Computed values

La3SbO3 (P-1, triclinic), substitutional Ge on the Sb site (GeSb), 1 in 4 by HSE12s (remark: doubtful) => calculated largest energy gap near the Fermi level 0.705 eV, cell spin magnetic moment 0.000 Bohr magnetons, highest spin moment of any atom 0.000 Bohr magnetons
Na2Al2SSe3 (C2), neutral O interstitial, 48-atom cell by HSE06 => calculated largest energy gap near the Fermi level 3.659 eV, calculated energy separation between the highest filled and lowest empty states 3.659 eV
Cs2GeSe4 (P-1) by GW (G₀W₀@PBE) => calculated largest energy gap near the Fermi level 3.059 eV, calculated energy separation between the highest filled and lowest empty states 3.059 eV
In5AlP2As4 (P1, triclinic) by HSE06 => calculated largest energy gap near the Fermi level 1.016 eV, calculated energy separation between the highest filled and lowest empty states 1.016 eV
Al7As3Sb4 (R3m), Se substituting for As (site 2 of 3), 1 in 12 by AM05 => calculated largest energy gap near the Fermi level 0.215 eV, calculated energy separation between the highest filled and lowest empty states 0.000 eV
Ba2BiNbO6 (C2/c, monoclinic), substitutional Zr on the Bi site (ZrBi), 1 in 4 by r2SCAN => calculated largest energy gap near the Fermi level 2.073 eV, calculated energy separation between the highest filled and lowest empty states 0.056 eV; vs experiment: Ba2BiNbO6 (double perovskite, R-3): band gap = 2.8 eV (film, 300 K, UV-vis-NIR absorption)
MoSeTe (P-3m1, trigonal) by HSE06 => calculated largest energy gap near the Fermi level 0.822 eV, calculated energy separation between the highest filled and lowest empty states 0.822 eV
ordered Si0.5Ge0.5 (P-6m2, hexagonal) by GW (G₀W₀@r2SCAN) => calculated largest energy gap near the Fermi level 0.844 eV, calculated energy separation between the highest filled and lowest empty states 0.844 eV; vs experiment: Si0.5Ge0.5 (alloy, amorphous): optical gap = 1.43 eV (film, hydrogenated a-Si,Ge:H, about 50 at.% Ge, magnetron sputtered, Tauc plot)
In4Ga2P5As (Pm), neutral Ga-on-In antisite (site 2 of 4), 24-atom cell by r2SCAN => calculated largest energy gap near the Fermi level 0.874 eV, calculated energy separation between the highest filled and lowest empty states 0.874 eV
InAl5As6 (P1, triclinic), neutral Al-on-As antisite (AlAs) (site 3 of 3), 36-atom cell by DSH => calculated largest energy gap near the Fermi level 0.540 eV, calculated energy separation between the highest filled and lowest empty states 0.436 eV, cell spin magnetic moment 2 Bohr magnetons, highest spin moment of any atom 0.324 Bohr magnetons
hexagonal InGaO3 (P63/mmc, hexagonal), substitutional Co on the Ga site (CoGa), 1 in 8 by BEEF-vdW (remark: doubtful: the run may have ended in a false, metastable or unconverged electronic or spin state) => calculated largest energy gap near the Fermi level 0.508 eV, calculated energy separation between the highest filled and lowest empty states 0.508 eV; vs experiment: undoped InGaO3 (β-Ga2O3 type, C2/m): band gap = 3.3 eV (approximate)
rutile SnO2 (P42/mnm), Pd substituting for Sn, 6.25% Pd by HSE06 => calculated largest energy gap near the Fermi level 3.175 eV, calculated energy separation between the highest filled and lowest empty states 3.175 eV; vs experiment: SnO2 (P42/mnm): band gap = 3.5 eV (n-type electrode)
Cr3AgO8 (P-1, triclinic), substitutional Mn on the Cr site (MnCr) (6-fold site), 1 in 9 by r2SCANh => calculated largest energy gap near the Fermi level 1.496 eV, calculated energy separation between the highest filled and lowest empty states 1.496 eV, cell spin magnetic moment 10 Bohr magnetons, highest spin moment of any atom 3.442 Bohr magnetons
CsAcS2 (R-3m, rhombohedral), substitutional As on the S site (AsS), 1 in 14 by TASK => calculated largest energy gap near the Fermi level 2.186 eV, calculated energy separation between the highest filled and lowest empty states 0.956 eV
Cs2MgFeC6N6 (Fm-3m), neutral C vacancy, 32-atom cell by HSE06 => calculated largest energy gap near the Fermi level 4.081 eV, calculated energy separation between the highest filled and lowest empty states 4.081 eV, cell spin magnetic moment 2 Bohr magnetons, highest spin moment of any atom 1.238 Bohr magnetons
Ga5AlAs4Sb2 (Pmm2, orthorhombic), substitutional P on the Sb site (PSb) (next to 2 Al and 2 Ga), 25% P by TASK => calculated largest energy gap near the Fermi level 1.271 eV, calculated energy separation between the highest filled and lowest empty states 1.271 eV
PbSn2Se2Te (P3m1, trigonal), substitutional Sb on the Sn site (SbSn) (next to 3 Se and 3 Te), 1 in 8 by HSE06 => calculated largest energy gap near the Fermi level 0.296 eV, calculated energy separation between the highest filled and lowest empty states 0.000 eV
MgLaNO (Pca21, orthorhombic), neutral Mg-on-La antisite (MgLa), 32-atom cell by HSE06 => calculated largest energy gap near the Fermi level 2.182 eV, calculated energy separation between the highest filled and lowest empty states 0.000 eV, highest spin moment of any atom 0.250 Bohr magnetons
Y2CI2, sheet by HSE06 => calculated largest energy gap near the Fermi level 1.224 eV, calculated energy separation between the highest filled and lowest empty states 1.224 eV
ordered GaP0.75As0.25 (Cmc21, orthorhombic), substitutional Ge on the As site (GeAs), 1 in 4 by HSE06 => calculated largest energy gap near the Fermi level 1.519 eV, calculated energy separation between the highest filled and lowest empty states 0.000 eV; vs experiment: GaP0.75As0.25 (alloy, F-43m): band gap = 2.12 eV (300 K, indirect, single-crystal epitaxial film, optical measurement)
Rb2SnTe5 (Fmmm, orthorhombic) by r2SCAN => calculated largest energy gap near the Fermi level 0.878 eV, calculated energy separation between the highest filled and lowest empty states 0.878 eV
Tl3SCl (C2/m, monoclinic) by HSE06 => calculated largest energy gap near the Fermi level 0.621 eV, calculated energy separation between the highest filled and lowest empty states 0.621 eV
delafossite copper(I) aluminate (R-3m, rhombohedral) by r2SCAN => calculated largest energy gap near the Fermi level 2.244 eV, calculated energy separation between the highest filled and lowest empty states 2.244 eV
FeVO4 (Imma) by CAM-B3LYP => calculated largest energy gap near the Fermi level 5.204 eV, calculated energy separation between the highest filled and lowest empty states 5.204 eV, highest spin moment of any atom 4.120 Bohr magnetons; vs experiment: FeVO4 (P-1): ordered moment = 4.51 μB (for Fe, the largest of three sites, along the ellipse's major axis, at 2 K, by neutron diffraction); FeVO4 (phase I, P-1): band gap = 2.1 eV